DFT results

Within r2SCAN+rVV10 with HSE06 band edges, a native Si interstitial in monoclinic GeSiS3 (space group #14) is found to have a (2-/-) thermodynamic transition level above the valence band edge of 2.55 eV and a (2-/-) thermodynamic transition level below the conduction band edge of 0.35 eV.
Fm-3m NiSi2(111) on Fm-3m NaF(100) was studied in r2SCAN+rVV10 (remark: this method failed a lab check: work of separation), where its ideal work of separation (W_sep) equals 0.337 J m⁻².
a cubic TiN(100)/tetragonal Ca4As2O(001) stack was studied in r2SCAN+rVV10 (remark: this method failed a lab check: work of separation), where its ideal work of separation (W_sep) equals 0.832 J m⁻².
rhombohedral Sn2Ag15Ba2 (space group #166) was studied in r2SCAN meta-GGA, where its optical reflectivity R at 450 nm equals 65 %, its optical reflectivity R at 550 nm equals 71 %, its optical reflectivity R at 633 nm equals 74 % and its optical reflectivity R at 650 nm equals 74 %.
Within r2SCAN meta-GGA, RbCuRuF6 (space group C2/c) is found to have an electron effective mass m_n* (density of states) of 19 m0, a N_c at room temperature of 2.1e+21 per cm³, a ΔE to next CB (same spin) of 0.32 eV, a hole effective mass of 6.0 m0, a m*_DOS,h of 7.9 m0 and an effective density of states at the valence band edge at room temperature of 5.6e+20 per cm³.
Within r2SCAN meta-GGA, orthorhombic In2Au10Sr (space group #69) is found to have a principal EFG component V_zz at the Sr site of 1.95 ×10²¹ V/m², an EFG asymmetry parameter η at the Sr site of 0.53, a modulus of the strontium nuclear quadrupole coupling e²Qq/h of 14.4 MHz, a frequency of the uppermost Sr NQR line of 2.34 MHz, a principal EFG component V_zz at the In site of 3.37 ×10²¹ V/m² and an EFG asymmetry parameter η at the In site of 0.97.
orthorhombic La3CmO4Cl4 (space group #25) was studied in r2SCAN meta-GGA, where its effective mass of electrons equals 0.93 m0.
Within r2SCAN meta-GGA, the inner-shell 3d electrons of In atoms in CuAu-ordered InCuS2 (reference: indium, in space group 139) is found to have an electron binding energy with the valence band edge E_v taken as zero of 444.80 eV, a shift in binding energy of 0.90 eV, a core-level shift in the initial-state approximation of 0.19 eV and a final-state contribution to the core-level shift of 0.71 eV.
tetragonal AuPdSc (space group #107) was studied in DFT-LDA, where its DOS near E_F (about ±0.4 eV) equals 0.529 states/eV per atom.
Within r2SCAN meta-GGA, monoclinic NiV2Ge (space group #11) is found to have a D(E_F) of 0.57 per eV per atom.
rhombohedral GaAlN2 (space group #160) (-0.8% isotropic strain within the (0001) plane) was studied in r2SCAN meta-GGA, where its minimum optical phonon frequency ω_min at the Γ point (imaginary modes negative) equals 117.0 cm^-1, its one-third of the trace of the high-frequency dielectric tensor equals 4.768, its long-wavelength index of refraction (isotropic average) equals 2.184 and its refractive index difference n_e − n_o equals 0.006. When Al0.5Ga0.5N (alloy, P63mc) is measured, the electronic permittivity is 4.4 (film, in the basal plane, infrared ellipsometry).
trigonal Ba2CN2F2 (space group #164) was studied in r2SCAN meta-GGA (remark: without LO-TO splitting), where its ω_max(Γ) equals 2084 cm^-1.
monoclinic NpLi2Rb2Te4 (space group #12) was studied in r2SCAN+rVV10, where its principal EFG component V_zz at the Rb site equals -1.38 ×10²¹ V/m², its EFG asymmetry parameter η at the Rb site equals 0.02, its modulus of the rubidium nuclear quadrupole coupling e²Qq/h equals 4.46 MHz, its frequency of the uppermost Rb NQR line equals 2.23 MHz, its principal EFG component V_zz at the Li site equals -0.027 ×10²¹ V/m² and its EFG asymmetry parameter η at the Li site equals 0.26.
Within r2SCAN+U, KU(PO4)2 (space group R-3) is found to have a net magnetization of 0.08 Bohr magnetons per atom.
monoclinic Mg2Se3O8 (space group #15) was studied in r2SCAN meta-GGA, where its formation energy from the elements equals -1.54 eV atom⁻¹.
Within OFR2, monoclinic GaNa4Cl5 (space group #12) is found to have a volume of 22.0 Å³ per atom.
Electrons in α-MoO3 (space group Pnma) was studied in r2SCAN + spin-orbit coupling, where its Seebeck coefficient (1e+18 cm⁻³ doping, 300 K) equals -605 μV/K, its Seebeck coefficient (1e+19 cm⁻³ doping, 300 K) equals -407 μV/K, its Seebeck coefficient (1e+20 cm⁻³ doping, 300 K) equals -215 μV/K and its Seebeck coefficient (1e+21 cm⁻³ doping, 300 K) equals -65 μV/K.
orthorhombic Bi4PtPdBa2 (space group #38) was studied in r2SCAN+rVV10, where its product of resistivity and electron mean free path along the least favourable axis equals 66.1 ×10⁻¹⁶ Ω m².
Within HSE06 hybrid DFT, a pair made of a substitutional Au atom and a F interstitial defect in diamond cubic Si is found to have a complex binding energy for p-type limit, E_F = E_v (isolated defects minus complex) of 0.53 eV, a complex binding energy for E_F = E_v + E_g/2 (isolated defects minus complex) of 0.75 eV, a complex binding energy for n-type limit, E_F = E_c (isolated defects minus complex) of 0.42 eV and a complex binding energy for neutral defects (isolated defects minus complex) of 1.32 eV.
Within optB86b-vdW+SOC, Ta2VSnSe8 (space group P3m1) is found to have a DOS near E_F (about ±0.4 eV) of 0.510 states/eV per atom, a largest local magnetic moment (spin contribution) of 1.237 μB and a largest absolute orbital contribution to an atom's magnetic moment of 0.031 μB.
Sr2Mg2Ag15 (space group R-3m) was studied in r2SCAN meta-GGA, where its real part of the dielectric function at 633 nm equals -17 and its imaginary permittivity ε″ at 633 nm equals 4.4.
monoclinic Pt2CoLa8 (space group #12) was studied in r2SCAN meta-GGA, where its density of states at the Fermi energy including spin-orbit interaction equals 0.90 per eV per atom and its spin-orbit-corrected cohesive energy E_coh equals 4.63 eV atom⁻¹.
Within r2SCAN meta-GGA, rhombohedral ZnAg3Li3F8 (space group #166) is found to have an effective mass of electrons of 0.72 m0.
rhombohedral NbSrF6 (space group #166) was studied in r2SCAN meta-GGA, where its net magnetization equals 0.12 Bohr magnetons per atom.
orthorhombic PbCsPO4 (space group #62) was studied in r2SCAN meta-GGA, where its Cs RMS displacement per axis at 0 K equals 0.047 Å, its Pb RMS displacement per axis at 0 K equals 0.039 Å, its P RMS displacement per axis at 0 K equals 0.047 Å and its O RMS displacement per axis at 0 K equals 0.069 Å.
Within r2SCAN with HSE06 band edges, a H interstitial defect in tetragonal Mg2B24C (space group #118) (in the growth environment that most promotes this defect) is found to have a formation energy (charge +1, Fermi level at VBM) of 0.68 eV, a formation energy (charge 0, Fermi level at VBM) of 3.03 eV and a formation energy (charge -1, Fermi level at VBM) of 5.90 eV.
Within HSE06 hybrid DFT, B on Si's site next to N on O's site in HfSiO4 (space group I41/amd) (remark: B_Si–N_O(+1) has rearranged away from the named sites) is found to have a metastable (+/2+) thermodynamic transition level above the valence band edge of 1.25 eV, a metastable (+/2+) thermodynamic transition level below the conduction band edge of 5.99 eV, a metastable (0/+) thermodynamic transition level above the valence band edge of 2.72 eV and a metastable donor ionization energy (0/+) of 4.52 eV.
orthorhombic AgPd2Mg3Y2Gd (space group #38) was studied in r2SCAN meta-GGA, where its mean net atomic charge of Gd from Bader analysis equals 1.34 e, its mean net atomic charge of Y from Bader analysis equals 1.56 e, its mean net atomic charge of Mg from Bader analysis equals 1.28 e, its mean net atomic charge of Pd from Bader analysis equals -2.68 e and its mean net atomic charge of Ag from Bader analysis equals -2.95 e.
I-42d MgGeAs2(100) on Pmc21 AlGaN2(010) [wurtzite (10-10)] was studied in r2SCAN+rVV10 with HSE06 band edges, where its hole barrier from MgGeAs2 into AlGaN2 equals 2.20 eV and its electron barrier from AlGaN2 into MgGeAs2 equals -0.671 eV.
Within r2SCAN meta-GGA, La5Pt2Sn (space group I4/mcm) is found to have a density of states at the Fermi energy including spin-orbit interaction of 0.81 per eV per atom.
P4S3I2 (space group P-1) was studied in r2SCAN+rVV10 shifted to the HSE06 gap, where its direct-transition absorption onset at α = 1 × 10⁴ cm⁻¹ equals 2.92 eV, its calculated onset–gap separation (E_onset − E_gap) equals 0.04 eV, its direct-transition absorption onset at α = 10 × 10⁴ cm⁻¹ equals 3.10 eV, its direct optical absorption coefficient α at λ = 589 nm equals 0.00 per μm and its ideal solar cell efficiency η (thickness L = 0.5 μm, direct absorption) equals 5.5 %.
triclinic WSr2N3 (space group #2) was studied in r2SCAN + spin-orbit coupling (remark: The undoped crystal's own electrons and holes change the coefficient by 10 μV/K or more up to 10¹⁹ per cm³ at 900 K, and the second set's often at heavier doping and lower temperature too. Those values, of which some even have their sign reversed, hang on the gap, and on giving electrons and holes the same relaxation time. r2SCAN usually makes a gap too narrow. HSE06 gives these bands a gap of 1.71 eV), where its Seebeck coefficient at zero doping and 600 K with 1/τ(E) ∝ DOS(E) equals -983 μV/K and its Seebeck coefficient at zero doping and 900 K with 1/τ(E) ∝ DOS(E) equals -667 μV/K.